Calculated properties

When Cs<sub>3</sub>ClBr<sub>2</sub> [P-3m1, No. 164] is calculated with MACE-MPA-0+D3(BJ) (machine-learned potential), the ΔE<sub>f</sub> is -2.09 eV per atom.
When Mg<sub>6</sub>YLa [P-6m2, No. 187] is calculated with r2SCAN, the density of states at the Fermi level is 0.84 per eV per atom.
When Pd<sub>5</sub>Mn<sub>3</sub> [Cmmm, No. 65] is calculated with r2SCAN, the mean atomic volume is 14.8 Å3/atom.
When La<sub>2</sub>SeO<sub>5</sub> [Aem2, No. 39] (under 4 GPa) is calculated with r2SCAN, the lowest ω<sub>opt</sub>(Γ) (< 0 if imaginary) is 25.64 cm⁻¹, the direction-averaged optical dielectric constant is 3.855 and the n<sub>avg</sub> (long-wavelength limit, mean over directions) is 1.963.
When Pt<sub>3</sub>ScLu<sub>2</sub>Li<sub>3</sub>Si<sub>3</sub> [Imm2, No. 44] is calculated with r2SCAN, the calculated lowest direct band-gap energy E<sub>dir</sub> is 1.307 eV.
When electrons in Pt2CuAl [P4/mmm] is calculated with r2SCAN with spin–orbit coupling (remark: The undoped crystal's own electrons and holes change the coefficient by 10 μV/K or more up to 10²¹ per cm³ at 300 K, up to 10²¹ at 600 K and up to 10²¹ at 900 K, and the second set's often at heavier doping and lower temperature too. Those values, of which some even have their sign reversed, hang on the overlap, and on giving electrons and holes the same relaxation time), the absolute Seebeck coefficient S(T = 600 K) at doping level N = 1e+18 cm⁻³ is 10 uV/K, the absolute Seebeck coefficient S(T = 600 K) at doping level N = 1e+19 cm⁻³ is 10 uV/K, the absolute Seebeck coefficient S(T = 600 K) at doping level N = 1e+20 cm⁻³ is 10 uV/K and the absolute Seebeck coefficient S(T = 600 K) at doping level N = 1e+21 cm⁻³ is 9 uV/K.
When Ir<sub>3</sub>SrSi<sub>7</sub> [R-3c, No. 167] is calculated with r2SCAN, the real permittivity ε′ at 633 nm is 16 and the imaginary part of the dielectric constant at a wavelength of 633 nm is 14.
When Na5Tb4Si4O16F [I-4] is calculated with r2SCAN, the specific heat capacity at constant volume c<sub>V</sub> (T = 298 K) is 0.487 kJ/(kg K).
We ran Boltzmann equation in r2SCAN on AgCuInGaTe4 [I-4] and found that its fractional contribution of intermode tunnelling to κ<sub>ph</sub> at T = 300 K from the phonon Boltzmann equation in r2SCAN is 2.00 %, its max-to-min anisotropy ratio of the phonon thermal conductivity at 300 K from r²SCAN BTE calculations is 1.07, its lattice thermal conductivity along the least conductive direction at 300 K (BTE, r2SCAN) is 3.47 W/m-K, its mean fractional phonon linewidth ⟨Γ/ω⟩ at T = 300 K from r²SCAN is 2.1 % and its mean phonon thermal conductivity at 300 K calculated with the r2SCAN functional is 3.64 W/m-K.
We ran r2SCAN on V<sub>2</sub>TiSrO<sub>8</sub> [C2/m, No. 12] and found that its optical permittivity ε<sub>opt</sub> is 4.21, its ionic part of the relative permittivity is 17.4, its optical index n is 2.05, its birefringence is 0.189, its R (below E<sub>g</sub>) is 0.119 and its electronic polarizability α<sub>e</sub> is 21.3 Å³ per formula unit.
When Y<sub>2</sub>O<sub>2</sub>S [P6<sub>3</sub>/mmc, No. 194] is calculated with r2SCAN, the band gap pressure coefficient is 17.8 meV/GPa, the calculated change in band gap per unit volumetric strain is -2.27 eV, the calculated volume deformation potential of the minimum direct band gap is -2.51 eV and the bulk modulus under hydrostatic loading is 127 GPa.
When VCaRbS<sub>4</sub> [P2<sub>1</sub>/m, No. 11] is calculated with r2SCAN+rVV10, the calculated minimum direct band gap is 1.66 eV.
We ran r2SCAN on CoMn3MoN5 [Cmc21] and found that its ρ<sub>calc</sub> is 6.74 g/cc, its decomposition energy (negative if stable) is 49 meV per atom, its cohesive energy is 4.84 eV per atom and its density of states at the Fermi energy is 0.28 per eV per atom.
When NiTeF<sub>2</sub> [R-3m, No. 166] is calculated with r2SCAN+U+rVV10, the J<sub>s</sub> is 0.31 T and the spin polarization of the density of states at the Fermi level is 1 %.
When KCuMoCl6 [C2/c] is calculated with r2SCAN+U+rVV10, the closest Cu–Cl contact distance is 2.32 Å, the closest Mo–Cl contact distance is 2.43 Å and the closest K–Cl contact distance is 3.06 Å.
When kesterite ZnCu<sub>2</sub>GeS<sub>4</sub> [I-4, No. 82] is calculated with r2SCAN, the F<sub>vib</sub> including zero-point energy at 50 K is 39 meV per atom, the F<sub>vib</sub> including zero-point energy at 100 K is 36 meV per atom, the F<sub>vib</sub> including zero-point energy at 200 K is 19 meV per atom, the F<sub>vib</sub> including zero-point energy at 298 K is -7 meV per atom, the F<sub>vib</sub> including zero-point energy at 600 K is -128 meV per atom and the F<sub>vib</sub> including zero-point energy at 1000 K is -348 meV per atom.
When AcSm<sub>2</sub>K<sub>3</sub>Se<sub>6</sub> [C2/m, No. 12] is calculated with r2SCAN+rVV10, the m*<sub>DOS</sub> (electrons) is 1.2 m_e, the effective density of states in the conduction band at 300 K is 3.1e+19 cm^-3, the spacing of the two lowest CBs is 0.33 eV, the valence-band hole effective mass is 0.90 m_e, the hole density-of-states effective mass is 1.6 m_e and the valence-band effective DOS at 300 K is 4.9e+19 cm^-3.
We ran r2SCAN+rVV10 with HSE06 band edges on the Ba vacancy (V<sub>Ba</sub>) in Sr<sub>3</sub>Ba<sub>2</sub>As<sub>4</sub> [P2<sub>1</sub>/c, No. 14] (at the chemical potential limit most favorable to the defect) (remark: further charges may be stable) and found that its defect formation energy at mid-gap is 1.66 eV.
We ran r2SCAN+rVV10 on SnSb [I4mm, No. 107] and found that its interband ε<sub>2</sub> at 3 eV is 18 and its interband ε<sub>2</sub> at 5 eV is 7.2.
When AlYS<sub>3</sub> [Pnma, No. 62] is calculated with r2SCAN, the shear modulus μ is 43.7 GPa, the elastic modulus is 113 GPa, the Poisson ratio (ν) is 0.29, the ρ<sub>calc</sub> is 3.66 g/cc, the bulk modulus under hydrostatic loading is 90.0 GPa and the A^U is 0.23.
We ran r2SCAN+rVV10 on In<sub>4</sub>AgSbSe<sub>8</sub> [R3m, No. 160] and found that its rms vibrational amplitude of selenium in the c direction at 298 K is 0.134 Å and its Se RMS displacement ⊥ c at 298 K is 0.127 Å.
When SnNi<sub>2</sub>BiO<sub>6</sub> [R3, No. 146] is calculated with r2SCAN+U, the magnitude of the Ni spin magnetic moment with spin-orbit coupling is 1.68 μ_B and the magnitude of the O spin magnetic moment with spin-orbit coupling is 0.15 μ_B.
We ran r2SCAN on ZnCu<sub>2</sub>SiSe<sub>2</sub>S<sub>2</sub> [C2, No. 5] (T/K = 600) and found that its wavenumber below which vibrational modes carry 50% of the heat current is 32 cm⁻¹ and its wavenumber below which vibrational modes carry 90% of the heat current is 62 cm⁻¹.
We ran r2SCAN+U on TiVO4 [I41md] and found that its Pugh's ductility index (B/G) is 2.17, its longitudinal elastic wave velocity (v<sub>l</sub>) is 9.64 km s⁻¹, its S-wave velocity V<sub>S</sub> is 5.15 km s⁻¹, its average speed of sound is 5.75 km s⁻¹, its θ<sub>Debye</sub> is 791 K and its minimal lattice thermal conductivity (k<sub>min</sub>) is 2.4 W/m-K.
When PtIrSi<sub>4</sub> [I4<sub>1</sub>/amd, No. 141] is calculated with r2SCAN, the ⟨V<sub>Bader</sub>⟩(Ir) is 23.0 Å^3, the ⟨V<sub>Bader</sub>⟩(Pt) is 23.3 Å^3 and the ⟨V<sub>Bader</sub>⟩(Si) is 11.8 Å^3.
When K on the Ba site (K<sub>Ba</sub>) in GaNdBaO<sub>4</sub> [P2<sub>1</sub>2<sub>1</sub>2<sub>1</sub>, No. 19] is calculated with r2SCAN with HSE06 band edges, the ZPL energy for electron capture by the 0 charge state is 4.57 eV, the reorganisation energy λ for electron capture by a centre of charge 0 is 1.33 eV, the avg. phonon energy (e⁻ capture at q = 0) is 49 meV, the HR factor S, lower limit (e⁻ capture, charge state 0) is 27.0, the classical ΔE<sub>b</sub> for nonradiative electron capture at charge 0 is 1.96 eV and the E<sub>em</sub> (radiative e⁻ capture, initial charge 0) is 3.24 eV.
We ran r2SCAN shifted to the HSE06 gap on NaSi<sub>2</sub>O<sub>4</sub>(OH)·H<sub>2</sub>O [Fdd2, No. 43] and found that its n<sub>a</sub>(589 nm) is 1.49, its real part of the refractive index for E ∥ b at 589 nm is 1.51 and its n<sub>c</sub>(589 nm) is 1.52. When it is measured, the refractive index is 1.494 (at 589 nm, least principal value) and the refractive index is 1.507 (at 589 nm, middle principal value).
When ZrV2O6 [Pnma] is calculated with r2SCAN+U (remark: the magnetic order is undecided), the net spin moment is 0.22 μB per atom.
When Th3P4-type Hf<sub>3</sub>N<sub>4</sub> (T/K = 300) is calculated with r2SCAN, the cubic-to-harmonic force ratio in percent at classical thermal displacements is 10, the percentage share of four-phonon interactions in the scattering of heat-conducting phonons is 5 and the 100 × κ<sub>C</sub>/(κ<sub>P</sub> + κ<sub>C</sub>) is 8.
We ran r2SCAN on Ti<sub>4</sub>Zr<sub>3</sub>As<sub>4</sub> [Immm, No. 71] and found that its interband ε<sub>2</sub> at 3 eV is 13 and its interband ε<sub>2</sub> at 5 eV is 9.4.
When CuSb<sub>3</sub>P<sub>6</sub>O<sub>24</sub> [R3, No. 146] is calculated with r2SCAN, the V<sub>zz</sub>(Cu) is -0.155 ×10²¹ V/m², the asymmetry parameter of the electric field gradient at Cu is 0.00, the Cu quadrupolar coupling magnitude is 0.827 MHz and the highest ν<sub>NQR</sub>(Cu) is 0.413 MHz.
When Tl2RhCl6 [R-3] is calculated with r2SCAN+rVV10, the closest Rh–Cl contact distance is 2.32 Å and the closest Tl–Cl contact distance is 3.18 Å.